First-principles data

A C_Ga-H_i pair in wurtzite GaN was studied in HSE, where its binding energy (positive if they attract) (Fermi level at the valence band's top) equals 1.53 eV, its binding energy (positive if they attract) (Fermi level at mid-gap) equals 1.69 eV, its binding energy (positive if they attract) (Fermi level at the conduction band's bottom) equals 2.93 eV and its binding energy (positive if they attract) (between neutral defects) equals 3.67 eV.
Fe2B (I4/mcm) (under biaxial strain of -2.4% in the (001) plane) was studied in PBEsol+DMFT, where its largest lasting moment of a d shell in the paramagnet equals 0.734 μB, its largest instantaneous moment of a d shell equals 1.877 μB and its mass enhancement of the quasiparticles equals 1.894.
C7H9NO (Pc) was studied in r2SCAN+rVV10, where its elastic constant (C46) equals -2.6 GPa.
Experiment gives Cr3C2 (Pnma) a shear modulus of 182 GPa (polycrystal, ultrasonic interferometry), a Young's modulus of 373 GPa (orthorhombic, ceramic), a Poisson's ratio of 0.28, a density of 6.68 g/cm³ (orthorhombic, theoretical density) and a bulk modulus of 292 GPa (powder, synchrotron XRD in a diamond anvil cell to 44.5 GPa). Within r²SCAN, tongbaite (Cr3C2) is found to have a shear modulus of 166 GPa, a Young's modulus of 401 GPa, a Poisson ratio of 0.21, a density of 6.71 g/cm³, a hydrostatic bulk modulus of 230 GPa and a universal anisotropy index of 0.40.